{"compound": "orthorhombic Ca₂Ge₂Bi", "space_group": "Cmmm", "method": "r²SCAN+rVV10", "energy above hull [meV/atom]": 63, "cohesive energy [eV/atom]": 3.68, "states at Fermi level [per eV per atom]": 0.35, "unenhanced Sommerfeld coefficient [mJ/(mol K²)]": 4.10, "density [g/cm³]": 5.63, "formation energy with spin-orbit coupling [eV/atom]": -0.656}
{"compound": "tetragonal La₃AgIn₂", "space_group": "P4/mmm", "method": "r²SCAN", "energy above hull [meV/atom]": 19, "cohesive energy [eV/atom]": 3.76, "states at Fermi level [per eV per atom]": 0.69, "unenhanced Sommerfeld coefficient [mJ/(mol K²)]": 9.72, "density [g/cm³]": 6.99}
{"compound": "cubic La₁₂Ni₆Zn", "space_group": "Im3̄", "method": "r²SCAN", "energy above hull [meV/atom]": 0.0, "cohesive energy [eV/atom]": 4.26, "states at Fermi level [per eV per atom]": 0.90, "unenhanced Sommerfeld coefficient [mJ/(mol K²)]": 40.5, "density [g/cm³]": 6.61}
{"compound": "V3Mn2Al", "space_group": "P4mm", "method": "r²SCAN", "energy above hull [meV/atom]": 82, "cohesive energy [eV/atom]": 4.22, "states at Fermi level [per eV per atom]": 0.65, "unenhanced Sommerfeld coefficient [mJ/(mol K²)]": 9.24, "density [g/cm³]": 5.94}
{"compound": "trigonal PdAu₂Zn₇", "space_group": "P3m1", "method": "r²SCAN", "energy above hull [meV/atom]": 106, "cohesive energy [eV/atom]": 2.29, "states at Fermi level [per eV per atom]": 0.28, "unenhanced Sommerfeld coefficient [mJ/(mol K²)]": 6.6, "density [g/cm³]": 9.90, "formation energy with spin-orbit coupling [eV/atom]": -0.170}
{"compound": "tetragonal La₂PtCu₄Ge₃", "space_group": "P4̄m2", "method": "r²SCAN", "energy above hull [meV/atom]": 84, "cohesive energy [eV/atom]": 4.65, "states at Fermi level [per eV per atom]": 0.40, "unenhanced Sommerfeld coefficient [mJ/(mol K²)]": 9.4, "density [g/cm³]": 8.68, "formation energy with spin-orbit coupling [eV/atom]": -0.572}
{"compound": "hcp europium (Eu)", "method": "r²SCAN", "energy above hull [meV/atom]": 7, "cohesive energy [eV/atom]": 2.18, "states at Fermi level [per eV per atom]": 1.60, "unenhanced Sommerfeld coefficient [mJ/(mol K²)]": 3.77, "density [g/cm³]": 5.91, "measured": "Eu (Im-3m): Sommerfeld coefficient = 6 mJ/(mol K²), density = 5.26 g/cm³ (298 K); Eu (bcc, Im-3m): cohesive energy = 1.86 eV per atom"}
{"compound": "monoclinic Pd₅Te", "space_group": "C2/m", "method": "r²SCAN", "energy above hull [meV/atom]": 0.0, "cohesive energy [eV/atom]": 4.00, "states at Fermi level [per eV per atom]": 0.52, "unenhanced Sommerfeld coefficient [mJ/(mol K²)]": 7.38, "density [g/cm³]": 11.25, "formation energy with spin-orbit coupling [eV/atom]": -0.199}
{"compound": "cubic TiZn₇", "space_group": "Fm3̄m", "method": "r²SCAN", "energy above hull [meV/atom]": 71, "cohesive energy [eV/atom]": 1.93, "states at Fermi level [per eV per atom]": 0.55, "unenhanced Sommerfeld coefficient [mJ/(mol K²)]": 10.40, "density [g/cm³]": 7.17}
{"compound": "monoclinic Na₂U₂HfSe₆", "space_group": "C2/m", "method": "r²SCAN+rVV10", "energy above hull [meV/atom]": 50, "cohesive energy [eV/atom]": 4.91, "states at Fermi level [per eV per atom]": 0.08, "unenhanced Sommerfeld coefficient [mJ/(mol K²)]": 2.0, "density [g/cm³]": 6.55, "formation energy with spin-orbit coupling [eV/atom]": -1.516}
{"compound": "tetragonal La₂MgIr₄Ge₃", "space_group": "P4̄m2", "method": "r²SCAN", "energy above hull [meV/atom]": 0.0, "cohesive energy [eV/atom]": 5.79, "states at Fermi level [per eV per atom]": 0.64, "unenhanced Sommerfeld coefficient [mJ/(mol K²)]": 15.1, "density [g/cm³]": 11.31, "formation energy with spin-orbit coupling [eV/atom]": -0.807}
{"compound": "orthorhombic Sc₂Zn₅In", "space_group": "Amm2", "method": "r²SCAN", "energy above hull [meV/atom]": 61, "cohesive energy [eV/atom]": 2.54, "states at Fermi level [per eV per atom]": 0.43, "unenhanced Sommerfeld coefficient [mJ/(mol K²)]": 8.00, "density [g/cm³]": 6.41}
{"compound": "triclinic Ti₁₉Se₂₀", "space_group": "P1", "method": "r²SCAN", "energy above hull [meV/atom]": 17, "cohesive energy [eV/atom]": 4.86, "states at Fermi level [per eV per atom]": 0.39, "unenhanced Sommerfeld coefficient [mJ/(mol K²)]": 35.9, "density [g/cm³]": 5.80}
{"compound": "tetragonal Sc₃PtAu₂", "space_group": "P4/mmm", "method": "r²SCAN", "energy above hull [meV/atom]": 7, "cohesive energy [eV/atom]": 5.11, "states at Fermi level [per eV per atom]": 0.57, "unenhanced Sommerfeld coefficient [mJ/(mol K²)]": 8.10, "density [g/cm³]": 10.65, "formation energy with spin-orbit coupling [eV/atom]": -1.023}
{"compound": "monoclinic Sr₂In₅Sn₄", "space_group": "C2/m", "method": "r²SCAN", "energy above hull [meV/atom]": 77, "cohesive energy [eV/atom]": 2.88, "states at Fermi level [per eV per atom]": 0.37, "unenhanced Sommerfeld coefficient [mJ/(mol K²)]": 9.7, "density [g/cm³]": 6.27, "formation energy with spin-orbit coupling [eV/atom]": -0.282}
{"compound": "La3Ni2Si2", "space_group": "Immm", "method": "r²SCAN", "energy above hull [meV/atom]": 48, "cohesive energy [eV/atom]": 4.98, "states at Fermi level [per eV per atom]": 0.79, "unenhanced Sommerfeld coefficient [mJ/(mol K²)]": 13.02, "density [g/cm³]": 6.06}
{"compound": "orthorhombic Sr₂NiAu", "space_group": "Amm2", "method": "r²SCAN", "energy above hull [meV/atom]": 86, "cohesive energy [eV/atom]": 3.28, "states at Fermi level [per eV per atom]": 0.47, "unenhanced Sommerfeld coefficient [mJ/(mol K²)]": 4.40, "density [g/cm³]": 6.46, "formation energy with spin-orbit coupling [eV/atom]": -0.371}
{"compound": "monoclinic Pd₈Cu₂Si", "space_group": "C2/m", "method": "r²SCAN", "energy above hull [meV/atom]": 58, "cohesive energy [eV/atom]": 4.33, "states at Fermi level [per eV per atom]": 0.50, "unenhanced Sommerfeld coefficient [mJ/(mol K²)]": 12.9, "density [g/cm³]": 10.52}
{"compound": "trigonal AuTeSe", "space_group": "P3m1", "method": "r²SCAN+rVV10", "energy above hull [meV/atom]": 72, "cohesive energy [eV/atom]": 3.03, "states at Fermi level [per eV per atom]": 0.42, "unenhanced Sommerfeld coefficient [mJ/(mol K²)]": 2.97, "density [g/cm³]": 9.66, "formation energy with spin-orbit coupling [eV/atom]": -0.030}
{"compound": "orthorhombic BaRh₂Al₃", "space_group": "Cmcm", "method": "r²SCAN", "energy above hull [meV/atom]": 67, "cohesive energy [eV/atom]": 4.75, "states at Fermi level [per eV per atom]": 0.43, "unenhanced Sommerfeld coefficient [mJ/(mol K²)]": 6.12, "density [g/cm³]": 5.97}
{"compound": "tetragonal Sc₃AgO", "space_group": "I4/mcm", "method": "r²SCAN", "energy above hull [meV/atom]": 0.0, "cohesive energy [eV/atom]": 5.03, "states at Fermi level [per eV per atom]": 0.27, "unenhanced Sommerfeld coefficient [mJ/(mol K²)]": 3.20, "density [g/cm³]": 5.09}
{"compound": "La5Ir3Ga2", "space_group": "I213", "method": "r²SCAN", "energy above hull [meV/atom]": 0.0, "cohesive energy [eV/atom]": 5.47, "states at Fermi level [per eV per atom]": 1.12, "unenhanced Sommerfeld coefficient [mJ/(mol K²)]": 26.3, "density [g/cm³]": 9.44, "formation energy with spin-orbit coupling [eV/atom]": -0.783}
{"compound": "tetragonal Sr₂ScNi₃As₄", "space_group": "P4̄m2", "method": "r²SCAN", "energy above hull [meV/atom]": 93, "cohesive energy [eV/atom]": 4.17, "states at Fermi level [per eV per atom]": 0.40, "unenhanced Sommerfeld coefficient [mJ/(mol K²)]": 9.4, "density [g/cm³]": 6.16}
{"compound": "monoclinic CeThPu₂N₄", "space_group": "P2/m", "method": "r²SCAN", "energy above hull [meV/atom]": 0.0, "cohesive energy [eV/atom]": 6.11, "states at Fermi level [per eV per atom]": 0.27, "unenhanced Sommerfeld coefficient [mJ/(mol K²)]": 5.04, "density [g/cm³]": 11.79, "formation energy with spin-orbit coupling [eV/atom]": -1.674}
{"compound": "orthorhombic Zr₂Co", "space_group": "Immm", "method": "r²SCAN", "energy above hull [meV/atom]": 75, "cohesive energy [eV/atom]": 5.51, "states at Fermi level [per eV per atom]": 0.98, "unenhanced Sommerfeld coefficient [mJ/(mol K²)]": 6.93, "density [g/cm³]": 7.07, "measured": "Zr2Co (I4/mcm): Sommerfeld coefficient = 27.99 mJ/(mol K²) (at a low temperature, by calorimetry)"}
{"compound": "tetragonal SrPd₉Al₂", "space_group": "I4₁/amd", "method": "r²SCAN", "energy above hull [meV/atom]": 0.0, "cohesive energy [eV/atom]": 4.45, "states at Fermi level [per eV per atom]": 0.38, "unenhanced Sommerfeld coefficient [mJ/(mol K²)]": 10.8, "density [g/cm³]": 9.18}
{"compound": "monoclinic Pd₄AuBi", "space_group": "C2/m", "method": "r²SCAN", "energy above hull [meV/atom]": 27, "cohesive energy [eV/atom]": 3.86, "states at Fermi level [per eV per atom]": 0.44, "unenhanced Sommerfeld coefficient [mJ/(mol K²)]": 6.18, "density [g/cm³]": 13.61, "formation energy with spin-orbit coupling [eV/atom]": -0.139}
{"compound": "monoclinic Ag₃Sn₄Te₈", "space_group": "C2/m", "method": "r²SCAN+rVV10", "energy above hull [meV/atom]": 44, "cohesive energy [eV/atom]": 3.06, "states at Fermi level [per eV per atom]": 0.39, "unenhanced Sommerfeld coefficient [mJ/(mol K²)]": 13.8, "density [g/cm³]": 7.01, "formation energy with spin-orbit coupling [eV/atom]": -0.156}
{"compound": "Sr2MgPt", "space_group": "Cmcm", "method": "r²SCAN", "energy above hull [meV/atom]": 92, "cohesive energy [eV/atom]": 3.26, "states at Fermi level [per eV per atom]": 0.67, "unenhanced Sommerfeld coefficient [mJ/(mol K²)]": 6.32, "density [g/cm³]": 5.22, "formation energy with spin-orbit coupling [eV/atom]": -0.492}
{"compound": "YIrSn3", "space_group": "I4mm", "method": "r²SCAN", "energy above hull [meV/atom]": 209, "cohesive energy [eV/atom]": 4.60, "states at Fermi level [per eV per atom]": 0.27, "unenhanced Sommerfeld coefficient [mJ/(mol K²)]": 3.20, "density [g/cm³]": 8.62, "formation energy with spin-orbit coupling [eV/atom]": -0.391}
{"compound": "rhombohedral SrAuAl₄Ge₂", "space_group": "R3̄m", "method": "r²SCAN", "energy above hull [meV/atom]": 0.0, "cohesive energy [eV/atom]": 3.91, "states at Fermi level [per eV per atom]": 0.16, "unenhanced Sommerfeld coefficient [mJ/(mol K²)]": 3.12, "density [g/cm³]": 5.26, "formation energy with spin-orbit coupling [eV/atom]": -0.511}
{"compound": "tetragonal Y₂Bi", "space_group": "I4/mmm", "method": "r²SCAN+rVV10", "energy above hull [meV/atom]": 28, "cohesive energy [eV/atom]": 4.51, "states at Fermi level [per eV per atom]": 0.79, "unenhanced Sommerfeld coefficient [mJ/(mol K²)]": 5.61, "density [g/cm³]": 7.30, "formation energy with spin-orbit coupling [eV/atom]": -0.734}